Simulation summary

Q: What does PET-OMAD-S (machine-learned potential) give for bcc elemental sodium (Na) (remark: doubtful)?
A: The αV/3 (300 K) is 57.95 10⁻⁶/K, the Gruneisen gamma at 300 K is 1.238, the Cp at 300 K is 26.13 J/(mol K) and the third-law entropy at 298.15 K is 49.00 J/(mol K).
In the lab, it shows a linear thermal expansion coefficient of 71 10⁻⁶/K, a Grüneisen parameter of 1.25 (298 K, from thermal expansion data), a heat capacity of 28.24 J/(mol K) (bcc, 298 K) and a standard entropy of 51.3 J/(mol K) (298.15 K, evaluated compilation).

Task: estimate the DFT-PBEsol result for B6Nb2Ti [R-3m].
Answer: αV/3 (300 K) 5.018 10⁻⁶/K, Gruneisen gamma at 300 K 1.491, Cp at 300 K 142.02 J/(mol K) and third-law entropy at 298.15 K 101.43 J/(mol K)

Task: estimate the DFT-PBE result for B1 rubidium chloride (RbCl).
Answer: αV/3 (300 K) 41.55 10⁻⁶/K, Gruneisen gamma at 300 K 1.647, Cp at 300 K 52.14 J/(mol K) and third-law entropy at 298.15 K 98.24 J/(mol K)
In the lab, it shows a linear thermal expansion coefficient of 40.2 10⁻⁶/K (295 K, compiled room-temperature measurements), a Grüneisen parameter of 1.39 (NaCl structure, from thermal data), a heat capacity of 51 J/(mol K) (283 K) and a standard entropy of 95.9 J/(mol K) (B1, 298.15 K).

Task: estimate the DFT-PBEsol result for body-centered cubic elemental potassium (K) (remark: doubtful).
Answer: αV/3 (300 K) 64.96 10⁻⁶/K, Gruneisen gamma at 300 K 1.215, Cp at 300 K 27.14 J/(mol K) and third-law entropy at 298.15 K 62.08 J/(mol K)
Experiment gives it a linear thermal expansion coefficient of 84 10⁻⁶/K (273 to 373 K, mean linear), a Grüneisen parameter of 1.34 (298 K, from thermal expansion data), a heat capacity of 29.58 J/(mol K) (bcc, 298 K) and a standard entropy of 64.18 J/(mol K) (298.15 K).

Task: estimate the DFT-PBEsol result for B1 caesium fluoride (CsF) (under 1 GPa).
Answer: αV/3 (300 K) 27.41 10⁻⁶/K, Gruneisen gamma at 300 K 1.626, Cp at 300 K 50.38 J/(mol K) and third-law entropy at 298.15 K 89.66 J/(mol K)
Experimentally, CsF (B1, Fm-3m) at ambient pressure has a heat capacity of 50.66 J/(mol K) (298 K). Experimentally, CsF (Fm-3m) at ambient pressure has a linear thermal expansion coefficient of 32 10⁻⁶/K (298 K), a Grüneisen parameter of 1.49 (expansion) and a standard entropy of 92.8 J/(mol K) (298.15 K, evaluated compilation).

Task: estimate the PET-OMAD-S (machine-learned potential) result for alpha-aluminium (Al).
Answer: αV/3 (300 K) 17.54 10⁻⁶/K, Gruneisen gamma at 300 K 1.837, Cp at 300 K 23.43 J/(mol K) and third-law entropy at 298.15 K 26.52 J/(mol K)
In experiments on it, the linear thermal expansion coefficient is 25 10⁻⁶/K, the Grüneisen parameter is 2.17 (293 K, from expansion), the heat capacity is 24.3 J/(mol K) (at STP) and the standard entropy is 28.3 J/(mol K) (298.15 K).

Task: estimate the DFT-PBEsol result for B8HfTa3 [P6/mmm].
Answer: αV/3 (300 K) 5.915 10⁻⁶/K, Gruneisen gamma at 300 K 1.823, Cp at 300 K 199.1 J/(mol K) and third-law entropy at 298.15 K 183.8 J/(mol K)

Task: estimate the PET-OMAD-S (machine-learned potential) result for Ag2AlGaTe4 [I-4].
Answer: αV/3 (300 K) 6.925 10⁻⁶/K, Gruneisen gamma at 300 K 0.734, Cp at 300 K 191.92 J/(mol K) and third-law entropy at 298.15 K 345.84 J/(mol K)

Q: What does DFT-PBEsol give for cubic BAs [F-43m]?
A: The αV/3 (300 K) is 3.923 10⁻⁶/K, the Gruneisen gamma at 300 K is 0.797, the Cp at 300 K is 34.36 J/(mol K) and the third-law entropy at 298.15 K is 31.66 J/(mol K).
As measured, it has a linear thermal expansion coefficient of 4.2 10⁻⁶/K (zinc blende, 300 to 773 K, powder XRD), a Grüneisen parameter of 0.82 (295 K, from measured expansion), a heat capacity of 32.382 J/(mol K) (298.15 K) and a standard entropy of 31.5 J/(mol K) (298 K).

Task: estimate the DFT-PBEsol result for rock salt zinc monoxide (ZnO) [Fm-3m] (under 12 GPa).
Answer: αV/3 (300 K) 9.265 10⁻⁶/K, Gruneisen gamma at 300 K 1.782, Cp at 300 K 42.34 J/(mol K) and third-law entropy at 298.15 K 43.66 J/(mol K)
Measurements on ZnO (Fm-3m) find a linear thermal expansion coefficient of 15.9 10⁻⁶/K (nanostructure, 298 K, X-ray powder diffraction). Measurements on ZnO (P63mc) at ambient pressure find a Grüneisen parameter of 0.64 (298 K). Measurements on ZnO (zincite, P63mc) at ambient pressure find a heat capacity of 40.25 J/(mol K) (298 K) and a standard entropy of 43.64 J/(mol K) (298 K).

Q: What does DFT-PBEsol give for Cu [Fm-3m] (at 3 GPa)?
A: The αV/3 (300 K) is 12.84 10⁻⁶/K, the Gruneisen gamma at 300 K is 1.974, the Cp at 300 K is 24.07 J/(mol K) and the third-law entropy at 298.15 K is 30.62 J/(mol K).
In experiments on Cu (Fm-3m) at ambient pressure, the linear thermal expansion coefficient is 16.8 10⁻⁶/K (hard drawn), the Grüneisen parameter is 1.99 (ambient conditions) and the standard entropy is 33.3 J/(mol K) (from free-energy function at 298.15 K). In experiments on Cu (fcc, Fm-3m) at ambient pressure, the heat capacity is 24.8 J/(mol K) (293 K).

Q: What does PET-OMAD-S (machine-learned potential) give for rock-salt ScP [Fm-3m]?
A: The αV/3 (300 K) is 11.37 10⁻⁶/K, the Gruneisen gamma at 300 K is 1.664, the Cp at 300 K is 44.84 J/(mol K) and the third-law entropy at 298.15 K is 46.96 J/(mol K).

Q: What does DFT-PBEsol give for half-Heusler lithium zinc nitride (LiZnN)?
A: The αV/3 (300 K) is 13.21 10⁻⁶/K, the Gruneisen gamma at 300 K is 1.514, the Cp at 300 K is 58.20 J/(mol K) and the third-law entropy at 298.15 K is 53.25 J/(mol K).

Task: estimate the DFT-PBEsol result for zircon-type LuPO4 [I41/amd].
Answer: αV/3 (300 K) 4.527 10⁻⁶/K, linear thermal expansion coefficient perpendicular to the c axis at 300 K 4.159 10⁻⁶/K, linear expansion coefficient α∥c at 300 K 5.263 10⁻⁶/K, Gruneisen gamma at 300 K 0.858, Cp at 300 K 100.98 J/(mol K) and third-law entropy at 298.15 K 99.42 J/(mol K)
In the lab, it shows a linear thermal expansion coefficient of 6.44 10⁻⁶/K (zircon, 298 to 1273 K, average over axes, high-temperature XRD), a linear thermal expansion coefficient of 6 10⁻⁶/K (in the basal plane, 298 to 1273 K, high-temperature powder XRD), a linear thermal expansion coefficient of 7.2 10⁻⁶/K (along c, 298 to 1273 K, high-temperature powder XRD), a heat capacity of 99.72 J/(mol K) (298.15 K, fit to adiabatic and drop calorimetry) and a standard entropy of 99.72 J/(mol K) (298.15 K, adiabatic calorimetry).